First-principles data

r²SCAN+U+rVV10 gives Au1 Cu2 F8 in No. 2 a field gradient Vzz (Cu) of -13.1 ×10²¹ V/m², a field gradient's asymmetry (Cu) of 0.56, a quadrupole coupling size (Cu) of 69.9 MHz and a highest NQR line (Cu) of 36.8 MHz. HSE06+SOC predicts that holes in BaSr2Te3 in P-3m1 has a highest power factor over relaxation time (300 K) of 5.4 ×10¹⁰ W/(m K² s) and a highest power factor over relaxation time (600 K) of 14 ×10¹⁰ W/(m K² s). r2SCAN predicts that a (1-10) slab of tin(IV) pyrophosphate (SnP₂O₇) in No. 2 (O termination above O and PO, from the bulk band edges) has a surface electron affinity of 4.49 eV. r2SCAN predicts that Au1 H1 K2 O1 in No. 11 has a formation energy of -0.97 eV per atom. r2SCAN gives Cu1 Se3 Y4 in No. 65 a resistivity times mean free path along worst axis of 27.5 ×10⁻¹⁶ Ω m² and a spin polarisation of current of -1 %. r²SCAN+rVV10 gives C10H4Fe2O7S in P-1 a hole mass (along c) of 22 m_e. r2SCAN gives In1 Ni4 Sr1 in No. 216 a states at the Fermi level per eV per atom of its element (Sr 4d) of 0.12, a states at the Fermi level per eV per atom of its element (Ni 3d) of 0.58, a states at the Fermi level per eV per atom of its element (In 5s) of 0.074 and a states at the Fermi level per eV per atom of its element (In 5p) of 0.16. r²SCAN+rVV10 gives Ba3Sn2Sb4 in C2/m an interband ε2 (0.5 eV) of 9.8, an interband ε2 (0.75 eV) of 9.5, an interband ε2 (1 eV) of 14, an interband ε2 (1.25 eV) of 15, an interband ε2 (1.5 eV) of 12 and an interband ε2 (2 eV) of 15. PBEsol predicts that BaAlBO3F2 in P63/m has a calculated band gap of 6.26 eV. When BaAlBO3F2 (P-62c) is measured, the optical gap is 7.52 eV (UV absorption edge). r²SCAN shifted to the HSE06 gap gives Cr1 H5 Rb2 in No. 123 an onset of direct absorption at 1 per μm of 4.65 eV, a calculated onset above band gap of 0.77 eV, an onset of direct absorption at 10 per μm of 5.51 eV, a direct absorption at 589 nm of 0.00 per μm and an efficiency of an ideal solar cell 0.5 μm thick by direct absorption of 0.0 %. r2SCAN predicts that Ga1 Pd3 Sr2 in No. 194 has a nearest neighbours (Pd–Ga) of 2.70 Å and a nearest neighbours (Sr–Pd) of 3.17 Å. HISS predicts that Cl1 H1 Ni1 O1(010) surface in No. 160 (thickness t = 6.5 Å) has a surface electron affinity of 3.07 eV. r2SCAN predicts that Sc2OSe2 in C2/m has a formation energy of -2.56 eV per atom. r²SCAN+D3(BJ) gives C1 F2 Sc2 in No. 166 (shear strain of +1.5% between the [11-20] and [0001] directions) an energy relative to the unstrained cell of 0.126 meV/atom and a shear stress of 0.224 GPa. r²SCAN+rVV10 gives amorphous Ga₂O₃/Ta₂O₅-doped GeO₂ (10.4 mol% Ga₂O₃ and 5.2 mol% Ta₂O₅) (remark: a learned potential made the glass) an electronic dielectric constant of 2.88 and a static dielectric constant of 7.46. r²SCAN+U gives Ca5 O6 V1 in No. 12 a rms displacement along one axis at 0 K (Ca) of 0.044 Å, a rms displacement along one axis at 0 K (V) of 0.041 Å and a rms displacement along one axis at 0 K (O) of 0.056 Å.